Crystal & Space group & Case & Theory & Remark & Result & lab value \\
\hline
Ga$_{8}$PtSc$_{2}$ & #123 & - & r2SCAN & - & mean Bader charge (Sc) 1.43 e; mean Bader charge (Pt) -1.43 e; mean Bader charge (Ga) -0.18 e & - \\
CuCo$_{4}$Hf & #216 & - & r2SCAN & - & absorption of a small sphere in water (400 to 700 nm) 15 μm²/μm³; absorption of a small sphere in water (700 to 1350 nm) 3.6 μm²/μm³ & - \\
HoLiS$_{2}$ & #227 & - & r2SCAN+rVV10 & 4f moments left out & net moment 0.00 μB per atom & - \\
beta-Ge3N4 & P63/m & - & optB88-vdW & - & volume 12.7 Å³ per atom & - \\
Na$_{3}$SiSe$_{4}$ & #14 & vacancy on the Na sublattice (V$_{\mathrm{Na}}$), site 4e at 0.43 0.61 0.48 & r2SCAN+rVV10 with HSE06 band edges & further charges may be stable & unpaired electrons (charge 0) 1; unpaired electrons (charge -1) 0.00 & - \\
Fe$_{2}$Pb$_{2}$OS$_{2}$F$_{2}$ & #139 & -1% biaxial strain in the (001) plane & r2SCAN & - & volume 16.3 Å³ per atom & - \\
CuAl3As2Se2 & P-4m2 & - & PBEsol & - & volume 22.1 Å³ per atom & - \\
Cu$_{4}$Co$_{3}$Zr$_{2}$ & #69 & - & r2SCAN & - & nearest neighbours (Co–Co) 2.34 Å; nearest neighbours (Cu–Cu) 2.39 Å; nearest neighbours (Zr–Cu) 2.76 Å & - \\
In$_{2}$Li$_{2}$SiSe$_{6}$ & #9 & on the r2SCAN+rVV10 structure & PBE0 & - & calculated band gap 3.12 eV & band gap 2.54 eV (powder) \\
Ga$_{2}$Ca$_{2}$TeO$_{8}$ & #12 & - & r2SCAN & - & shear modulus 54 GPa; Young's modulus 140 GPa & - \\
FeRu2OsGeSi3 & P21 & - & r2SCAN & - & density 9.58 g/cm³; energy above competing phases 78 meV/atom; cohesive energy 5.78 eV/atom; states at Fermi level 0.07 per eV per atom & - \\
ZnP$_{3}$O$_{9}$ & #9 & - & r2SCAN & - & rms displacement at 298 K (Zn, a) 0.095 Å; rms displacement at 298 K (Zn, b) 0.102 Å; rms displacement at 298 K (Zn, c) 0.094 Å; rms displacement at 298 K (P, a) 0.087 Å; rms displacement at 298 K (P, b) 0.088 Å; rms displacement at 298 K (P, c) 0.087 Å & - \\
BeLuTlF$_{6}$ & #11 & - & r2SCAN & - & energy of formation -3.59 eV per atom & - \\
Al$_{4}$Ba$_{3}$O$_{9}$ & #2 & native Al interstitial (Al$_{\mathrm{i}}$) & HSE06 & further charges may be stable & transition level above valence band (+3/+2) 2.30 eV; transition level below conduction band (+3/+2) 3.12 eV; transition level above valence band (+2/+1) 3.09 eV; transition level below conduction band (+2/+1) 2.33 eV & - \\
Cd$_{2}$HgSe$_{3}$ & #9 & - & HSE06 + spin-orbit coupling & - & undoped conductivity over relaxation time (best conducting, 600 K) 0.0014 ×10¹⁸ per Ω m s; undoped conductivity over relaxation time (best conducting, 900 K) 0.036 ×10¹⁸ per Ω m s; undoped conductivity over relaxation time (second, 600 K) 0.0014 ×10¹⁸ per Ω m s; undoped conductivity over relaxation time (second, 900 K) 0.036 ×10¹⁸ per Ω m s; undoped conductivity over relaxation time (third, 600 K) 0.0014 ×10¹⁸ per Ω m s; undoped conductivity over relaxation time (third, 900 K) 0.036 ×10¹⁸ per Ω m s & - \\
AuCu$_{4}$Sb & #216 & - & r2SCAN & - & nearest neighbours (Cu–Cu) 2.47 Å; nearest neighbours (Cu–Au) 2.91 Å; nearest neighbours (Cu–Sb) 2.91 Å & - \\
Al$_{4}$InAs$_{3}$Sb$_{2}$ & #8 & (010)-oriented surface, 6.3 Å film & r2SCAN & - & surface energy 0.71 J/m² & - \\
InLaCa & #194 & (11-20)-oriented surface & r2SCAN & - & surface energy 0.91 J/m² & - \\
Na2TiSb2Se6 & C2/m & - & r2SCAN+rVV10 & - & volume 25.5 Å³ per atom & - \\
C10H19Br2N3 & P21 & - & r2SCAN+rVV10 & - & electron density of states mass 6.4 m_e; effective density of conduction states at 300 K 4.1e+20 per cm³; distance to the next conduction band 0.00 eV; hole mass 21 m_e; hole density of states mass 18 m_e; effective density of valence states at 300 K 1.9e+21 per cm³ & - \\
Cs2Li2TiO4 & P-1 & - & HSE06 & - & calculated band gap 5.50 eV & - \\
La2ZnPtO6 & P21/c & electrons & r2SCAN + spin-orbit coupling & - & Seebeck coefficient at 300 K (doping 1e+18 per cm³) -610 μV/K; Seebeck coefficient at 300 K (doping 1e+19 per cm³) -412 μV/K; Seebeck coefficient at 300 K (doping 1e+20 per cm³) -223 μV/K; Seebeck coefficient at 300 K (doping 1e+21 per cm³) -75 μV/K & - \\
GaPt$_{2}$MgLa & #119 & - & r2SCAN & - & mean Bader charge (La) 1.66 e; mean Bader charge (Mg) 1.57 e; mean Bader charge (Pt) -1.73 e; mean Bader charge (Ga) 0.22 e & - \\
KFeO3 & Pm-3m & - & r2SCAN & - & bulk modulus 135 GPa & - \\